Computed values

AgBr2Cl4Na2Tl (space group No. 1) | r²SCAN | cell volume per atom: 27 Å^3/atom
TiCo4Sn (space group F-43m) | r²SCAN | cell volume per atom: 13 Å^3/atom
Cu<sub>4</sub>CdSnS<sub>6</sub> (copper cadmium tin sulfide) (space group P2/m, No. 10) | PET-OMat-S (machine-learned potential) | cell volume per atom: 17 Å^3/atom
Fr<sub>2</sub>TlVF<sub>6</sub> (francium thallium vanadium fluoride) (space group R-3m, No. 166) | r²SCAN+U | cell volume per atom: 20 Å^3/atom
Pd<sub>4</sub>In<sub>3</sub>Sn intermetallic (space group Im-3m, No. 229) | r²SCAN | cell volume per atom: 18 Å^3/atom
karrooite (MgTi2O5) (space group Cmcm) | r²SCAN | cell volume per atom: 11 Å^3/atom [experimental value: volume 11.37 Å³/atom (diffraction)]
Mg<sub>15</sub>Mn intermetallic (space group P-6m2, No. 187) | r²SCAN | cell volume per atom: 22 Å^3/atom
KAlTi3O8 (space group Cm) | r²SCAN | cell volume per atom: 11 Å^3/atom